Q: What does PET-OMat (a learned potential that was trained on PBE), at its own relaxed structure and not DFT's give for GeRu<sub>2</sub>Ti in Fm-3m?
A: The heat of formation is -0.68 eV per atom.

Task: estimate the evGW0 result for B<sub>10</sub>Ba<sub>2</sub>O<sub>17</sub> in P-1 (r²SCAN-relaxed geometry).
Answer: theoretical direct gap E<sub>g</sub>^dir 9.46 eV

Task: estimate the r²SCAN+D3(BJ) result for In<sub>4</sub>SSe<sub>2</sub>Te in Cm.
Answer: frequency of the lowest Γ-point optical mode (negative values denote imaginary frequencies) 39.91 cm^-1

Task: estimate the AM05+SOC result for NbAu2 in P6/mmm.
Answer: cell volume per atom 16.6 Å^3/atom
In experiments on it, the volume is 16.89 Å³/atom (diffraction).